* Y3InO6 [No. 148], In monovacancy, site 3b at 0 0 0.5: HSE06 E(3-/2-) - E_VBM 1.63 eV, E_CBM - E(3-/2-) 3.57 eV
* Ca3Cd2Cu2As4 [No. 164], -2.25% biaxial strain in the (11-20) plane, other dimensions held: PET-MAD-S 1.6+D3(BJ) (machine-learned potential) lowest zone-centre optic mode frequency (negative when imaginary) 51.81 cm⁻¹
* Sc5Sb3 [No. 62]: r2SCAN formation energy -0.97 eV per atom; vs experiment: formation enthalpy -763.2 kJ/mol (powder, 298 K, high-temperature direct synthesis calorimetry)
* Cs2PbPuO6 [No. 12]: r2SCAN energy above the ground-state hull 71 meV per atom, E_coh per atom 4.39 eV per atom, crystal density 7.65 g/cm3, energy of formation including the spin-orbit interaction -1.973 eV per atom